LaIn₃ [Pm3̄m] (under uniaxial strain of +4.5% in the [110] direction, other dimensions fixed) was studied in PBEsol, where its resistivity ρ at 300 K equals 18.8 μΩ cm. In the lab, unstrained LaIn3 (AuCu3 type, Pm-3m) shows a resistivity of 15.7 μΩ cm (single crystal, 300 K, four-probe dc). Within PBEsol, Pt₅HgAs [P4/mmm] is found to have a resistivity ρ at 300 K of 15.1 μΩ cm. Within r²SCAN, 4H hexagonal Ag (P63/mmc before relaxation) is found to have a resistivity ρ at 300 K of 1.9 μΩ cm. In the lab, Ag (Fm-3m) shows a resistivity of 1.59 μΩ cm (DC). ScCuBe4 [P-6m2] was studied in r²SCAN, where its resistivity ρ at 300 K equals 14.0 μΩ cm. TiN (under uniaxial strain of +2% in the [111] direction, other dimensions fixed) was studied in PBEsol, where its resistivity ρ at 300 K equals 15.8 μΩ cm. As measured, unstrained TiN (Fm-3m) has a resistivity of 25 μΩ cm (bulk). Within PBEsol, Ti2HfC2N [I4mm] (on the lattice of Ti2VC2N) is found to have a resistivity ρ at 300 K of 12.0 μΩ cm. Within r²SCAN, Na₄MgGe [P4/nmm] is found to have a resistivity ρ at 300 K of 18.7 μΩ cm. Within r²SCAN, cubic LaH₂ (biaxial ε∥ = -1%, (001) plane) is found to have a resistivity ρ at 300 K of 21.1 μΩ cm. Experimentally, unstrained LaH2 (Fm-3m) has a resistivity of 30 μΩ cm (295 K).